Pb2MnO4 (No. 114) was studied in revPBE, where its Mn spin moment equals 2.41 μ_B. In experiments on MnPtSn (F-43m), the ordered moment is 3.52 μB (cubic half-Heusler, for Mn, 2 K, powder neutron diffraction). half-Heusler MnPtSn (F-43m) was studied in rev-vdW-DF2, where its Mn spin moment equals 3.67 μ_B. Experiment gives Mn3B4 (Immm) an ordered moment of 0.44 μB (powder, for Mn, Mn at 4(g) site, neutron diffraction). Mn3B4 (Immm) was studied in HSEsol, where its Mn spin moment equals 2.90 μ_B.